At the PBEsol+DMFT level, Ti6As2O (space group C2/m) shows a γ of 20.214 mJ/(mol K²).
According to PBEsol+DMFT, PtPdSb4 (space group Fd-3m) has a γ of 3.150 mJ/(mol K²).
According to PBEsol+DMFT, Rh4Co(10-11) surface (space group R-3m) (4.6 Å thin film) has a γ of 56.30 mJ/(mol K²).
According to PBEsol+DMFT, Mg2V3O8(100) surface (space group C2/m) (4.9 Å thin film) has a γ of 173.4 mJ/(mol K²).
At the PBEsol+DMFT level, Ti2IrCo2NiAl2 (space group P-4m2) shows a γ of 26.704 mJ/(mol K²).
According to PBEsol+DMFT, Ni2SiGe (space group P21) has a γ of 2.696 mJ/(mol K²).
At the PBEsol+DMFT level, MnFe2Pt (space group R-3m) (on the lattice of MnFe2Ni) shows a γ of 61.44 mJ/(mol K²).
According to PBEsol+DMFT, MgLaNi2As2 (space group P-3m1) has a γ of 8.490 mJ/(mol K²).
According to PBEsol+DMFT, epsilon-Ni3N has a γ of 7.908 mJ/(mol K²).
At the PBEsol+DMFT level, CoNi8 (space group I4/mmm) shows a γ of 215.55 mJ/(mol K²).
At the PBEsol+DMFT level, Nb2W2CN3 (space group Pm) shows a γ of 5.184 mJ/(mol K²).
According to PBEsol+DMFT, V3Mn4Si (space group R-3m) (-2% uniaxial deformation along [1-100]) has a γ of 25.648 mJ/(mol K²).
At the PBEsol+DMFT level, a (100) surface slab of WB (~10 Å thick, outermost W replaced by V) shows a γ of 4.614 mJ/(mol K²).
According to PBEsol+DMFT, VSeTe (space group P-3m1) has a γ of 18.519 mJ/(mol K²).
According to PBEsol+DMFT, ScTiCo2 (space group I4/mmm) has a γ of 19.064 mJ/(mol K²).
According to PBEsol+DMFT, RuPt2Al4(0001) surface (space group R-3m) (13.7 Å thin film) has a γ of 6.692 mJ/(mol K²).
According to PBEsol+DMFT, Ta2FeCoPt4 (space group Cmmm) (on the lattice of Ta2FeCoNi4) has a γ of 41.152 mJ/(mol K²).
According to PBEsol+DMFT, CuFeSb (space group P4/nmm) has a γ of 57.87 mJ/(mol K²).
At the PBEsol+DMFT level, rutile-type RuO2 (+1% uniaxial deformation along [100]) shows a γ of 13.923 mJ/(mol K²). Experimentally, RuO2 (P42/mnm) has a Sommerfeld coefficient of 5.13 mJ/(mol K²) (from 1.1 to 10 K, from the heat capacity, on a single crystal).
At the PBEsol+DMFT level, PdSn4 (space group Ccce) (+1% equibiaxial strain in (001)) shows a γ of 4.150 mJ/(mol K²). Experiment gives PdSn4 (Aea2) a Sommerfeld coefficient of 4 mJ/(mol K²) (from the low-temperature heat capacity, on a single crystal).
At the PBEsol+DMFT level, TaCo5 (space group P-62m) (with the lattice vectors of TaCu5) shows a γ of 63.96 mJ/(mol K²).
According to PBEsol+DMFT, Ti3VC3N (space group Cm) has a γ of 7.128 mJ/(mol K²).
At the PBEsol+DMFT level, HfIrCoIn (space group Imm2) shows a γ of 24.728 mJ/(mol K²).
According to PBEsol+DMFT, CaCo2Si2 (space group I4/mmm) has a γ of 5.535 mJ/(mol K²).
At the PBEsol+DMFT level, Pd2InHf (space group P4/mmm) (with the lattice vectors of Pd2InAl) shows a γ of 6.096 mJ/(mol K²).
According to PBEsol+DMFT, OsPdAs (space group F-43m) has a γ of 3.039 mJ/(mol K²).
According to PBEsol+DMFT, PtPd3Ni4 (space group I4/mmm) has a γ of 87.12 mJ/(mol K²).
According to PBEsol+DMFT, Ti3VS3Se5 (space group P3m1) (uniaxial ε_[1-100] = +3%, ε⊥ = 0) has a γ of 18.02 mJ/(mol K²).
At the PBEsol+DMFT level, VSn2 (space group I4/mcm) shows a γ of 9.267 mJ/(mol K²).
At the PBEsol+DMFT level, TaNb2Ge2(100) surface (space group P4/mbm) (3.4 Å thin film) shows a γ of 12.530 mJ/(mol K²).
At the PBEsol+DMFT level, HfVCN (space group P-6m2) (with the lattice vectors of HfNbCN) shows a γ of 2.064 mJ/(mol K²).
According to PBEsol+DMFT, LiRu2P (space group Cmcm) has a γ of 4.160 mJ/(mol K²).